formula  symmetry  case  method  remark  result  expt.
NbWMo  Fmm2  -  DFT-r2SCAN  -  closest W–Mo contact distance 2.70 Å; NN Nb–Nb separation 2.78 Å  -
rhombohedral Ba3W2O9  R-3c, #167  hole transport  HSE06 with spin–orbit coupling  -  S at carrier concentration 1e+18 cm⁻³ and T = 300 K 676 uV/K; S at carrier concentration 1e+19 cm⁻³ and T = 300 K 478 uV/K; S at carrier concentration 1e+20 cm⁻³ and T = 300 K 281 uV/K; S at carrier concentration 1e+21 cm⁻³ and T = 300 K 92 uV/K  -
cubic double perovskite Ba2BiSbO6  -  -  DFT-r2SCAN  -  bulk modulus K 134 GPa  -
AgBiCr2O8  I-4  electrons  HSE06 with spin–orbit coupling  -  S at carrier concentration 1e+18 cm⁻³ and T = 600 K -739 uV/K; S at carrier concentration 1e+19 cm⁻³ and T = 600 K -541 uV/K; S at carrier concentration 1e+20 cm⁻³ and T = 600 K -344 uV/K; S at carrier concentration 1e+21 cm⁻³ and T = 600 K -156 uV/K  -
monoclinic LiH2PO2  C2/m, #12  electron transport  r2SCAN with spin–orbit coupling  -  S at carrier concentration 1e+18 cm⁻³ and T = 300 K -587 uV/K; S at carrier concentration 1e+19 cm⁻³ and T = 300 K -389 uV/K; S at carrier concentration 1e+20 cm⁻³ and T = 300 K -200 uV/K; S at carrier concentration 1e+21 cm⁻³ and T = 300 K -62 uV/K  -
orthorhombic WO3  Pnma, #62  electron transport  r2SCAN with spin–orbit coupling  The undoped crystal's own electrons and holes change the coefficient by 10 μV/K or more up to 10¹⁸ per cm³ at 900 K, and the second set's often at heavier doping and lower temperature too. Those values hang on the gap, and on giving electrons and holes the same relaxation time. r2SCAN usually makes a gap too narrow. HSE06 gives these bands a gap of 1.95 eV  S at carrier concentration 1e+18 cm⁻³ and T = 300 K -413 uV/K; S at carrier concentration 1e+19 cm⁻³ and T = 300 K -249 uV/K; S at carrier concentration 1e+20 cm⁻³ and T = 300 K -178 uV/K; S at carrier concentration 1e+21 cm⁻³ and T = 300 K -49 uV/K  -
(100)-oriented orthorhombic PtTe5 surface  Cmmm, #65  4.1 Å thick layer  DFT-HSE06  doubtful  density of states within about 0.2 eV of the Fermi energy 0.509 states/eV per atom  -
monoclinic SrMnOSe  P21/m, #11  -  r2SCAN and HSE06  -  position of the strongest infrared absorption band 562 1/cm; intensity of the strongest IR band 664 km/mol; total IR intensity 1560 km/mol; highest infrared-active longitudinal optical mode frequency 644 1/cm  -
zinc-blende BP  -  temperature: 300  DFT-HSE06  -  lattice part of the thermal conductivity parallel to c at 300 K (Boltzmann transport theory, HSE06 hybrid DFT) 554.73 W/m·K  thermal conductivity 350 W/(m K) (300 K)
triclinic GaSe2  P1, #1  -  DFT-HSE06  -  electronic part of the relative permittivity (εel) 7.87; refractive index n 2.81; refractive index anisotropy (Δn) 0.818; electronic zero-frequency reflectivity R(0) 0.225; electronic polarisability 12.4 Å³ per formula unit  -
orthorhombic Ge2Sn4SiC  Amm2, #38  uniaxially strained by +0.8% along [100]  PET-MAD-S 1.6 (machine-learned potential)  -  lowest Γ-point phonon frequency excluding acoustic modes (imaginary reported as negative) 46.77 1/cm  -
rhombohedral Ba8Te4Se3S  R-3m, #166  600 K  r2SCAN+rVV10  -  lattice thermal conductivity κL in the a direction 1.7 W/m·K; κL along b 1.7 W/m·K; phonon thermal conductivity parallel to c 2.1 W/m·K  -
tetragonal Y2HfN3  I4/mmm, #139  Bi replacing Y, 1 of 10 replaced  DFT-PBEsol  -  substitution energy 5.86 eV  -
monoclinic KAsF4  C2, #5  -0.75% (001) biaxial strain  r2SCAN+D3(BJ)-ATM  -  lowest Γ-point phonon frequency excluding acoustic modes (imaginary reported as negative) 100.1 1/cm; mean high-frequency relative permittivity 2.175; isotropically averaged refractive index n(λ → ∞) 1.475  -
triclinic CoMn2(PO4)3  P-1, #2  -  r2SCAN+U  -  Co 3d PDOS per atom integrated over occupied states 7.1; Co 3d-band center vs. VBM (occupied states) -3.17 eV; Mn 3d PDOS per atom integrated over occupied states 4.8; Mn 3d-band center vs. VBM (occupied states) -4.47 eV; P 3p PDOS per atom integrated over occupied states 1.0; P 3p-band center vs. VBM (occupied states) -6.06 eV  -
Cmcm Y3Ge4(001) on Fm-3m TiN(100)  -  -  r2SCAN+rVV10  -  work of separation 1.12 J m⁻²; closest atomic contact across the interface 2.44 Å; ΔΦ (Y3Ge4 relative to TiN) 0.295 eV  -
orthorhombic TiFe4Ga3  Pmmm, #47  -  DFT-r2SCAN  -  bare conduction-electron plasma energy Ep 4.28 eV; minimum unscreened plasma energy over polarizations 3.28 eV; first (lowest) plasmon energy 16.82 eV; plasmonic FOM (−Re ε/Im ε) at 633 nm 0.25; solar-weighted absorptance of an optically thick sample 39 %; visible light transmittance of a 10 nm film 25 %  -
monoclinic Pb2SiS4  P21/m, #11  -  DFT-HSE06  -  theoretical Eg (direct) 2.583 eV  -
tetragonal Hg2Mg2S3Te  P4mm, #99  lattice fixed to that of Hg2Cd2S3Te  DFT-r2SCAN  -  reflectivity at 589 nm 26.95 %; n at 589 nm 2.748; k at 589 nm 1.000; n at 193 nm 1.972; k at 193 nm 1.607  -
trigonal RbPuSnI6  P312, #149  -  r2SCAN+rVV10 shifted to the HSE06 gap  -  theoretical onset energy in excess of the band gap Eg 0.08 eV; photon energy at which the direct absorption coefficient reaches 10 μm⁻¹ 4.44 eV; α at 589 nm (direct transitions only) 0.00 per μm; ideal solar conversion efficiency of a 0.5 micron thick PV cell without phonon-assisted absorption 7.5 %  -
Mg2Ir3Sn  Cmmm  -  DFT-r2SCAN  -  resistivity–mean free path product along the worst axis 17.6 ×10⁻¹⁶ Ω m²  -
Li3LuAs2  P-3m1  -  r2SCAN+SOC  -  CBM effective mass 0.33 m0  -
triclinic C11H15NO3  P-1, #2  -  r2SCAN+rVV10  -  distance to the convex hull 146 meV atom⁻¹; atomization energy per atom 4.73 eV/atom; volumetric mass density 1.40 g/cc  -
Ag5S2F2  C2/m  -  DFT-r2SCAN  -  Drude plasma energy ħΩ_p 2.21 eV; r.m.s. Fermi speed 4.32 ×10⁵ m/s; ρλ 46.4 ×10⁻¹⁶ Ω m²; lowest free-carrier plasma energy 1.08 eV; plasma frequency along the direction where it is highest 3.22 eV; product of bulk resistivity and mean free path (ρ0λ) along the optimal axis 22.8 ×10⁻¹⁶ Ω m²  -